{"formula": "Al1 Ga17 Zn11", "sg": "#8", "xc": "r2SCAN", "resistivity times mean free path along worst axis [×10⁻¹⁶ Ω m²]": 18.2}
{"formula": "NiAs-type PtBi", "sg": "P63/mmc", "case": "(0001) surface, ending in Bi over Pt and, on the other side, ending in Pt over Bi", "xc": "r2SCAN", "mean surface energy [J/m²]": 1.12, "mean tensile surface stress averaged over directions [N/m]": 1.8}
{"formula": "NaBaP", "sg": "P-62m", "xc": "r2SCAN+rVV10 shifted to the HSE06 gap", "calculated onset above band gap [eV]": 0.12, "onset of direct absorption at 10 per μm [eV]": 2.44, "direct absorption at 589 nm [per μm]": 4.5, "efficiency of an ideal solar cell 0.5 μm thick by direct absorption [%]": 26.6}
{"formula": "At1 K5 O6", "sg": "#12", "xc": "HSE06", "calculated least direct gap [eV]": 2.68, "calculated band gap with spin-orbit coupling [eV]": 2.65, "calculated least direct gap with spin-orbit coupling [eV]": 2.72}
{"formula": "Y2Ni3PtGa2", "sg": "P3m1", "xc": "r2SCAN", "mean Bader basin volume (Y) [Å³]": 15.1, "mean Bader basin volume (Ni) [Å³]": 16.3, "mean Bader basin volume (Pt) [Å³]": 24.4, "mean Bader basin volume (Ga) [Å³]": 16.2}
{"formula": "tetragonal Ca4As2O(101)/orthorhombic MgB4(001) junction, lattice match 2", "xc": "r2SCAN+rVV10 with HSE06 band edges", "valence offset (film less substrate) [eV]": -1.06, "conduction offset (film less substrate) [eV]": 0.122}
{"formula": "Sc3Ir", "sg": "Cmcm", "xc": "r2SCAN", "wavelength (dip in reflectance) [nm]": 400, "reflectance (dip in reflectance) [%]": 38}
{"formula": "Ge1 Hf3", "sg": "#86", "case": "dilute Cu dopant", "xc": "r2SCAN", "heat of solution of Cu [eV]": 0.09, "heat of solution of Cu at saturation [eV]": 0.55, "change of volume by one atom of Cu [Å³]": -2.0, "excess of the heat at saturation over that from the element [eV]": 0.46}
{"formula": "O2 Si1", "sg": "#19", "case": "+1% biaxial strain in the (001) plane", "expt.": "O2 Si1 (P212121): a = 7.09, b = 7.22, c = 7.3 Å (diffraction, on the paper's own axes); unstrained O2 Si1 (β-tridymite, P212121): density 2.239 g/cm³ (428 K)", "xc": "PBEsol", "lattice constant a [Å]": 7.105, "lattice constant b [Å]": 7.206, "lattice constant c [Å]": 7.147, "density [g/cm³]": 2.181, "mean distance to the nearest neighbour [Å]": 1.620, "shortest distance from O to its first shell of neighbours [Å]": 1.619}
{"formula": "Ge1 In2 Mg1 N4", "sg": "#121", "xc": "r2SCAN+rVV10", "density [g/cm³]": 5.88, "energy above competing phases [meV/atom]": 39, "cohesive energy [eV/atom]": 4.23}
{"formula": "Bi2 Cl8 K1 Na1", "sg": "#10", "xc": "r2SCAN+rVV10 shifted to the HSE06 gap", "onset of direct absorption at 1 per μm [eV]": 3.76, "calculated onset above band gap [eV]": 0.41, "onset of direct absorption at 10 per μm [eV]": 4.99, "direct absorption at 589 nm [per μm]": 0.00, "efficiency of an ideal solar cell 0.5 μm thick by direct absorption [%]": 0.3}
{"formula": "B1 La6 N3 O6", "sg": "#63", "xc": "r2SCAN", "electron mass (along a) [m_e]": 0.50, "electron mass (along c) [m_e]": 0.55, "electron mass (along b) [m_e]": 3.8}
{"formula": "Cd1 Se8 Zn7", "sg": "#216", "case": "at 300 K", "xc": "r2SCAN", "median free path (heat carriers) [nm]": 130, "median speed (heat carriers) [km/s]": 2.0, "median lifetime (heat carriers) [ps]": 66}
{"formula": "Ga2 Ge1 N4 Zn1", "sg": "#121", "case": "temperature: 300, grain: 2", "xc": "r2SCAN", "lattice thermal conductivity in its best direction at 300 K by the Boltzmann equation in r2SCAN [W/(m K)]": 91.96, "mean lattice thermal conductivity with one isotope of each element at 300 K by the Boltzmann equation in r2SCAN [W/(m K)]": 98.13, "share of the heat-carrying phonons' scattering that is by four-phonon collisions at 300 K by the Boltzmann equation in r2SCAN [%]": 3.4, "free path beyond which half of the heat is carried at 300 K by the Boltzmann equation in r2SCAN [nm]": 355.2, "lattice thermal conductivity along a at 300 K by the Boltzmann equation in r2SCAN [W/(m K)]": 87.01, "lattice thermal conductivity along b at 300 K by the Boltzmann equation in r2SCAN [W/(m K)]": 87.01}
{"formula": "KLiUSe3", "sg": "Cmcm", "xc": "r2SCAN+rVV10", "states at the Fermi level [per eV per atom]": 0.34}
{"formula": "N2 O1 Sr1 W1", "sg": "#144", "xc": "HSE06 with spin-orbit coupling", "band gap with spin-orbit coupling in HSE06 [eV]": 1.70, "spin splitting at the valence edge in HSE06 [meV]": 6, "linear coefficient of the valence edge's spin splitting in HSE06 [eV Å]": 0.16, "share of Rashba's pattern in the valence edge's spins in HSE06 [%]": 86, "share of the valence edge's spins on one axis in HSE06 [%]": 50, "overall share of the valence edge's spins on one axis in HSE06 [%]": 35}